First-principles data

crystal  symmetry  system  method  remark  result  experiment
tetragonal ordered CdSe0.5S0.5  P-4m2  -  r2SCAN+rVV10  -  energy above the convex hull 7 meV atom⁻¹; cohesive energy (E_coh) 2.86 eV/atom; mass per unit volume 5.23 g/cm^3  -
MoB on Si(001)  -  -  r2SCAN  -  interface energy E_int 1.71 J/m^2  -
tetragonal Zr5Au3  P4/mmm  -  r2SCAN  metallic, and in good metals electrons carry most of the heat  K/G 3.30; longitudinal sound velocity 4.16 km/s; speed of sound (transverse waves) 1.93 km/s; Debye velocity 2.18 km/s; θ_Debye 236 K; minimum lattice thermal conductivity 0.59 W/(m·K)  -
rhombohedral Sc4Co2Rh  R-3m  -  r2SCAN  -  plasma energy 2.22 eV; vF,rms 3.22 ×10⁵ m/s; ρλ 35.0 ×10⁻¹⁶ Ω m²; smallest intraband plasma frequency 2.18 eV; ωp,max 2.31 eV; resistivity–mean free path product along the best axis 34.4 ×10⁻¹⁶ Ω m²  -
tetragonal Si2BP  I-42d  bands: hse06, direction: fastest, kelvin: 300, field: 100, length: 50  ensemble Monte Carlo (on r2SCAN's valleys corrected by HSE06)  -  electron vd,max 1.64 10⁷ cm/s; applied field needed to bring electrons to 90% of their highest drift velocity 23 kV/cm; electron velocity roll-off from the peak field Ep to 2E_p 4 %; electron drift velocity at 100 kV/cm 1.60 10⁷ cm/s; average electron energy at 100 kV/cm 0.262 eV; transient electron drift velocity averaged over the initial 50 nm at 100 kV/cm 2.02 10⁷ cm/s  -
MgIn2Bi2  Cm  -  r2SCAN+rVV10  -  ρλ along the worst axis 66.6 ×10⁻¹⁶ Ω m²  -
rhombohedral BiNiSc2O6  R3  -  r2SCAN+U shifted to the HSE06 gap  -  refractive index n (λ → ∞) 2.59; high-frequency dielectric constant ε∞ 6.73; n(589 nm) 2.69; optical anisotropy Δn in the long-wavelength limit 0.241; 589 nm birefringence 0.581; photon energy hν at the 1 per micron onset of direct absorption 1.21 eV  -
tetragonal Zr4AuGe  P4/mcc  -  r2SCAN  -  average DOS within approximately ±0.4 eV of the Fermi level 0.896 states/eV per atom  -
amorphous Hf0.5Si0.5O1.22N0.52 on GaN  -  -  dielectric-dependent PBE0  a learned potential made the glass  computed insulator bandgap Eg 5.49 eV  -
orthorhombic FrNiTiOF5  Imma  -  r2SCAN+U shifted to the HSE06 gap  -  refractive index at 589 nm for light polarized along a 1.93; index of refraction along b at a wavelength of 589 nm 1.64; c-axis refractive index at 589 nm 1.65  -
monoclinic Ga2S3  Cc  calculated at 300 K  r2SCAN  -  Λ_median of heat-carrying phonons 88 nm; v_median of heat-carrying phonons 2.5 km/s; median lifetime of heat-carrying phonons 33 ps  -
trigonal Ag2Hf(PO4)2  P-3  -  r2SCAN  -  nearest-neighbour bond length d(P–O) 1.50 Å; nearest-neighbour bond length d(Hf–O) 2.07 Å; nearest-neighbour bond length d(Ag–O) 2.22 Å  -
monoclinic ordered CaIrIn1.5Al0.5  Cm  -  r2SCAN  -  imaginary part of the dielectric constant due to interband transitions at 3 eV 13; imaginary part of the dielectric constant due to interband transitions at 5 eV 5.3  -
orthorhombic Ba2HfSe3S  Immm  -  r2SCAN+rVV10  -  c-axis hole effective mass 0.49 m₀; hole eff. mass (b direction) 1.2 m₀; mh* (∥ a) 1.7 m₀  -
tetragonal Cs2HgBr2F2  I4/mmm  -  r2SCAN+rVV10  -  energy above the convex hull 0.0 meV atom⁻¹; cohesive energy (E_coh) 2.98 eV/atom; mass per unit volume 5.53 g/cm^3; heat of formation with spin-orbit effects included -1.967 eV/atom  -
tetragonal MoPt2  I4/mmm  -  optB86b-vdW  -  volume per atom 15.5 Å³ per atom  MoPt2 (Immm): volume = 15.06 Å³/atom (diffraction)